- Ni3Si (Pm-3m), +1.6% uniaxial strain along [111]: r²SCAN lowest optical phonon at the zone centre (negative if imaginary) 202.8 cm⁻¹
- lead hafnate (PbHfO₃) (R3m): r2SCAN, of the electrons alone, at long wavelengths refractive index 2.317, birefringence 0.034
- LaSbTe (P4/nmm): r2SCAN+D4 formation energy -1.49 eV per atom
- silver nitrite (AgNO₂) (Imm2), isolated sheet, 1 layer: PBE+D3(BJ) surface electron affinity 5.04 eV
- T2-Al₂C₂Mg: HSE06 calculated band gap 2.50 eV
- Na2GeBr4 (Fmm2): evGW0 from r2SCAN least direct gap by evGW0 4.23 eV
- B2 LaMg, +2% uniaxial strain along [001], other dimensions held: AM05+SOC calculated band gap 0.00 eV [expt.: unstrained LaMg (Pm-3m): band gap = 0 eV (a metal, no gap)]
- Ba₂Cr₂Fe₄O₁₁ (R3): r2SCAN+U volume 14.1 Å³ per atom
- AlLiSi (F4̄3m), -1% biaxial strain in the (110) plane: LDA volume 16.6 Å³ per atom [expt.: unstrained AlLiSi (F-43m): volume = 17.38 Å³/atom (diffraction)]
- BaKSb (P6₃/mmc): r2SCAN+rVV10 density 4.32 g/cm³, energy above competing phases -62 meV/atom, cohesive energy 3.01 eV/atom
- BInN₂ (I4̄2d): LDA (remark: doubtful) hole mass (harmonic mean over directions) 0.882 m_e
- CeGe₂Li₄ (R3̄m): HSE06 calculated band gap 0.26 eV